formula	symmetry	case	expt.	method	remark	highest Γ-point phonon frequency [cm-1]
B1 potassium iodide	-	-	KI (Fm-3m): highest zone-centre phonon 101 cm⁻¹ (film, far-infrared transmission)	BEEF-vdW	without LO-TO splitting	94
triclinic Ga4Pb3MgO10	P1, No. 1	-	-	PBEsol	without LO-TO splitting	694
monoclinic TiZnAgCsS4	P2, No. 3	-	-	HSEsol	without LO-TO splitting	456
tetragonal magnesium boron nitride	P4/mmm, No. 123	-1% biaxial strain in the (001) plane	-	r2SCAN	without LO-TO splitting	1785
trigonal Ga4PAsSb2	P3m1, No. 156	-	-	PBEsol	without LO-TO splitting	346
cubic Hf3MgN	Pm-3m, No. 221	-	-	PBEsol	without LO-TO splitting	547
hexagonal GaTi4N2S	P-6m2, No. 187	-	-	PBEsol	without LO-TO splitting	600
monoclinic CSi3	Cm, No. 8	-	-	PBEsol	without LO-TO splitting	742
CdI2-type MgI2	P-3m1	-	-	r2SCAN+rVV10	without LO-TO splitting	264
tetragonal Ti2CuAs3	P-4m2, No. 115	-	-	PBEsol	without LO-TO splitting	297
orthorhombic CaGeF4	Amm2, No. 38	-	-	PET-MAD-S 1.6 (machine-learned potential)	without LO-TO splitting	392
ZrIn3	I4/mmm	-	-	PBEsol	without LO-TO splitting	186
cubic AlCu	Pm-3m, No. 221	+1.6% biaxial strain in the (001) plane	-	HSE06	without LO-TO splitting	242
orthorhombic Mn2NiLi2O6	Cmce, No. 64	-	-	r2SCAN+U	has imaginary modes; without LO-TO splitting	679
rhombohedral CuLuO2	R-3m, No. 166	-	-	PBEsol	without LO-TO splitting	684
tetragonal HfCu2MgTe4	I-42m, No. 121	-	-	r2SCAN	without LO-TO splitting	245
TiNb3Ga4	Pmm2	-	-	PBEsol	without LO-TO splitting	304
monoclinic Zr2S3Se	C2/m, No. 12	-	-	PET-OMat-S+D3(BJ) (machine-learned potential)	without LO-TO splitting	324
monoclinic C4H6CaN6O8P2	P21/c, No. 14	-	-	r2SCAN+rVV10	without LO-TO splitting	3401
MgHgF4	P4/mmm	-	-	BLYP	without LO-TO splitting	423
SnGe3C2	Cm	-	-	LDA	without LO-TO splitting	1026
cubic IrBa3O6	Fm-3m, No. 225	-	-	r2SCAN	has imaginary modes; without LO-TO splitting	777
CsHF	C2/m	-	-	PBEsol+D4	without LO-TO splitting	3959
MnPd2In	Fm-3m	at 5 GPa	-	LDA	without LO-TO splitting	208